First-principles data

Q: What does r²SCAN + spin-orbit coupling give for Cd2Sn2Sb3As (space group C2) (remark: The undoped crystal's own electrons and holes change the coefficient by 10 μV/K or more up to 10¹⁹ per cm³ at 300 K, up to 10¹⁹ at 600 K and up to 10²⁰ at 900 K, and the second set's often at heavier doping and lower temperature too. Those values, of which some even have their sign reversed, hang on the gap, and on giving electrons and holes the same relaxation time. r2SCAN usually makes a gap too narrow. HSE06 gives these bands a gap of 0.04 eV)?
A: The S (undoped, τ ∝ 1/DOS, 300 K) is -102 uV/K, the S (undoped, τ ∝ 1/DOS, 600 K) is -63 uV/K and the S (undoped, τ ∝ 1/DOS, 900 K) is -47 uV/K.

Q: What does HSE06 hybrid DFT give for NbMo₄Si (space group Amm2)?
A: The speed of sound (longitudinal, polycrystalline) is 6.270 km s⁻¹, the shear sound speed (polycrystalline) is 2.990 km s⁻¹ and the Debye temperature from elastic constants is 404.1 K.

Q: What does r2SCAN meta-GGA give for CaTiF6 (space group Fm-3m)?
A: The one-third of the trace of the high-frequency dielectric tensor is 2.050, the zero-frequency electronic refractive index (directional average) is 1.432 and the optical anisotropy Δn (ne − no) is 0.000.

Experimentally, K3SnSe3 (monoclinic) has a density of 3.395 g/cm³ (203 K, X-ray density).
Q: What does r²SCAN+rVV10 give for K₃SnSe₃ (space group P2₁/c)?
A: The shear modulus is 11.4 GPa, the elastic modulus is 28.9 GPa, the Poisson's ratio is 0.26, the theoretical density is 3.42 g/cm^3, the bulk modulus is 20.2 GPa and the elastic anisotropy index Aᵁ is 0.17.

When EuSe (Fm-3m) is measured, the saturation moment per atom is 3.35 μB (powder, saturation magnetization extrapolated to 0 K).
Task: estimate the rev-vdW-DF2 result for rock-salt europium selenide.
Answer: net magnetization 3.48 Bohr magnetons per atom

Q: What does r2SCAN meta-GGA give for a Zn₄B₆O₁₂Se(110) slab (space group I4̄3m) (terminated by half a layer of B, with 2 O beneath)?
A: The energy of occupied surface states above the valence band maximum is 0.43 eV, the energy of the lowest unoccupied surface state below the CBM is 0.66 eV and the azimuthally averaged tensile surface stress is 0.4 N/m.

Q: What does HSE06 hybrid DFT give for the (0001) surface of MgRh2SnO6 (space group R3) (ending in Rh over 3 O and Mg, from the bulk band edges)?
A: The surface ionization energy is 7.04 eV.

Task: estimate the r2SCAN meta-GGA result for rock-salt yttrium arsenide (space group Fm3̄m).
Answer: K0 82 GPa